Calculated properties

Calculations on electron transport in double perovskite Ba2LuNbO6 with HSE06 with spin–orbit coupling yield a largest ratio of power factor to scattering time at 300 K of 33 ×10¹⁰ W/(m K² s), a largest ratio of power factor to scattering time at 600 K of 71 ×10¹⁰ W/(m K² s) and a largest ratio of power factor to scattering time at 900 K of 100 ×10¹⁰ W/(m K² s).

With PBE0, we obtain for monoclinic GeP (remark: it relaxed far from the starting structure) a computed VBM–CBM gap of 2.54 eV. In experiments on GeP (C2/m), the band gap is 0.9 eV.

Calculations on InSe(0001) [P-6m2] covered by Te2O5(001) [P21] with r2SCAN+rVV10 yield an interface separation energy of 0.21 J/m² and a shortest nearest-neighbour distance across the interface of 3.05 Å.

Calculations on CuAsTeSe in P3m1 with r2SCAN+rVV10 yield a formation energy of -0.02 eV atom⁻¹.

With r2SCAN, we obtain for hexagonal RbCdCl3 in P63/mmc, #194 (under biaxial strain of +1.5% in the (10-10) plane, other dimensions fixed) an energy difference ΔE with respect to the unstrained lattice of 1.630 meV per atom and a mean biaxial stress (tension positive) of 0.574 GPa.

With rVV10, we obtain for monoclinic C6H6IP in P21/m, #11 an effective mass of electrons of 1.21 m₀.

With PET-OMat-S (machine-learned potential), we obtain for monoclinic InAl2P2Sb in Cm, #8 (ε_[100] = +2.4%, uniaxial) a lattice thermal conductivity at 300 K, averaged over x, y and z of 16.48 W m⁻¹ K⁻¹ and an isotropic average of the lattice thermal conductivity tensor at 300 K in the absence of isotopic disorder of 16.59 W m⁻¹ K⁻¹.

With r2SCAN+rVV10, we obtain for monoclinic C14H12B2O4 in P21/c, #14 an effective electron mass in the b direction of 1.6 m₀ and an electron effective mass me* at 13° from the (001) normal of 1.8 m₀.

Calculations on monoclinic ordered In0.125Ga0.875N in Cm, #8 with r2SCAN yield a pressure dependence ∂νi/∂P of the highest-frequency vibration of 4.4 cm-1/GPa, a mode Grüneisen parameter γ(ω_max) of 1.19, a minimum mode Grüneisen parameter γ_min (ω ≥ 50 cm-1) of -0.5 and a bulk modulus of elasticity of 187 GPa.

With r2SCAN, we obtain for trigonal ScMgAu2Zn2(10-10) in P-3m1, #164 (top layer AuZn, then ScMg) an outward relaxation of surface Zn atoms relative to the slab center of 0.01 Å and an outward relaxation of surface Au atoms relative to the slab center of -0.12 Å.

With r2SCAN, we obtain for tetragonal Ca2RhCu3Ge4 in P-4m2, #115 a B0 of 93 GPa.

With HSE06 with spin–orbit coupling, we obtain for Sr5P4 in Cmce a thermoelectric power of the undoped crystal at 900 K with density-of-states scattering of 586 uV/K.

Calculations on orthorhombic ordered Hf0.5Zr0.5OSe in Pmm2, #25 (at p = 2.5 GPa) with vdW-DF-cx yield a computed lowest direct bandgap of 0.778 eV.

With r2SCAN, we obtain for the (110) surface of ThB12 in Fm-3m a specific surface energy of 2.65 J/m².

With r2SCAN+rVV10, we obtain for Rh2S3(100) [Pbcn] covered by Cu2CdSiTe4(001) [I-42m] an interface separation energy of 1.05 J/m², a shortest nearest-neighbour distance across the interface of 2.31 Å and an interface dipole Δ of -0.708 eV.

Calculations on Ca6Br5Cl7 in Amm2 with r2SCAN+rVV10 yield a cell volume per atom of 30.0 Å3/atom.

Calculations on tetragonal RbInS2 in I4/mcm, #140 with r2SCAN+rVV10 yield a centre of gravity of the occupied S 3p states with respect to the top of the valence band of -1.44 eV.

Calculations on Fm-3m KBr(100) on I41/a BaAu2O4(100), fit 2 with r2SCAN+rVV10 with HSE06 band edges yield a ΔEv (film relative to the substrate) of -1.18 eV and a ΔEc (film relative to the substrate) of 1.33 eV.

With HSE06, we obtain for tetragonal RaFe2CmO5 in P4/mmm, #123 a largest absolute local magnetic moment on Cm (within atomic spheres) of 6.56 μ_B, a max. abs. magnetic moment per Fe atom (within atomic spheres) of 3.77 μ_B and a max. abs. magnetic moment per O atom (within atomic spheres) of 0.20 μ_B.

With HSE06 with spin–orbit coupling, we obtain for monoclinic Bi2Sn4Se7 in C2/m, #12 an electrical conductivity per relaxation time σ/τ of the undoped material at 300 K of 9.1 ×10¹⁸ per Ω m s, an electrical conductivity per relaxation time σ/τ of the undoped material at 600 K of 18 ×10¹⁸ per Ω m s and an electrical conductivity per relaxation time σ/τ of the undoped material at 900 K of 25 ×10¹⁸ per Ω m s.

Calculations on monoclinic CuAu2Sn4 in C2/m, #12 with r2SCAN yield a principal component of the electric field gradient at the copper site of -3.87 ×10²¹ V/m², an EFG asymmetry (Cu) of 0.00, a size of the Cu NMR quadrupolar coupling CQ of 20.6 MHz and a highest nuclear quadrupole resonance frequency of copper of 10.3 MHz.

Calculations on orthorhombic Sc2O2Se in Immm, #71 with MS-PBEl yield an orientationally averaged effective hole mass (harmonic average) of 1.213 m₀.

With r2SCAN+rVV10, we obtain for BaPuS3 in Pnma an energy above hull (E_hull) of 0.0 meV per atom, an E_coh of 5.15 eV atom⁻¹, a theoretical density of 5.77 g/cm³ and a DFT+SOC formation energy of -2.132 eV atom⁻¹.

Calculations on orthorhombic CaAg2Au in Cmcm, #63 with r2SCAN yield a DOS(EF) of 0.32 per eV per atom.